Simulation summary

Crystal; Symmetry; observed; Theory; Linear thermal expansion coefficient αa at 300 K [×10⁻⁶ K⁻¹]; αb (300 K) [×10⁻⁶ K⁻¹]; Linear thermal expansion coefficient along the c axis at 300 K [×10⁻⁶ K⁻¹]
iron aluminum boride (Fe2AlB2); Cmmm, No. 65; linear thermal expansion coefficient 13.5 10⁻⁶/K (polycrystal, 295 to 1348 K, dilatometry); r2SCAN meta-GGA; 6.4; 7.0; 8.1
ε1-Cu3Ge; Pmmn; -; r2SCAN meta-GGA; 15.3; 21.0; 20.0
theta-TaN; P-6m2; "TaN (hcp): linear thermal expansion coefficient 3.6 10⁻⁶/K; TaN (phase not stated): linear thermal expansion coefficient 3.6 10⁻⁶/K (294 to 977 K, approximate)"; r2SCAN meta-GGA; 4.2; 4.2; 4.3